Simulation summary

1. S2Sb2Se (R-3m, rhombohedral): r2SCAN+rVV10 formation energy -0.27 eV/atom
2. TaWB (Cmcm): r²SCAN formation energy -0.59 eV/atom
3. 4H-indium mononitride: r²SCAN formation energy -0.09 eV/atom; vs lab value: InN (wurtzite, P63mc): formation enthalpy = -4.6 kcal/mol, or -0.0997 eV/atom (298 K)
4. InGa2P2As (I-4m2): LDA (remark: doubtful: it includes the strain energy of another functional's geometry) formation energy -0.29 eV/atom
5. Sc3FeO6 (R-3): LDA (remark: not the ground state; doubtful: it includes the strain energy of another functional's geometry) formation energy -3.31 eV/atom
6. MoO6SrV (P1, triclinic): r2SCAN+U formation energy -2.51 eV/atom
7. AlGaIn2N3Sb (Cm, monoclinic): PBEsol formation energy -0.09 eV/atom
8. (YxSc1−x)2Si2O7 (x = 0.9) (C2/m, monoclinic), disordered solid solution: r²SCAN formation energy -3.50 eV/atom
9. C15 ZrCo2 (Fd-3m): PBEsol formation energy -0.37 eV/atom; vs lab value: formation enthalpy = -107 kJ/mol (298 K, direct synthesis calorimetry)
10. Li2GaBS4 (I-4): r²SCAN formation energy -1.04 eV/atom
11. Mg2SeTe (P4/mmm, tetragonal): rev-vdW-DF2 formation energy -0.93 eV/atom
12. AgBr2Cl4Tl5 (Amm2, orthorhombic): r2SCAN+rVV10 formation energy -0.96 eV/atom
13. AgAsO6Sr3 (R-3c, rhombohedral): HSE06 formation energy -2.08 eV/atom
14. Ba2ScSr (F-43m, cubic): PBEsol formation energy 0.27 eV/atom
15. CeK3S6Sc2 (C2/m, monoclinic): r²SCAN formation energy -2.05 eV/atom
16. MnTa2O6 (P42/mnm): r2SCAN+U+rVV10 formation energy -2.97 eV/atom